Gallium has an atomic electron affinity of 29 kJ/mol.

For germanium, the atomic electron affinity is 119 kJ/mol.

For arsenic, the atomic electron affinity is 78 kJ/mol.

The atomic electron affinity of the selenium atom is 195 kJ/mol.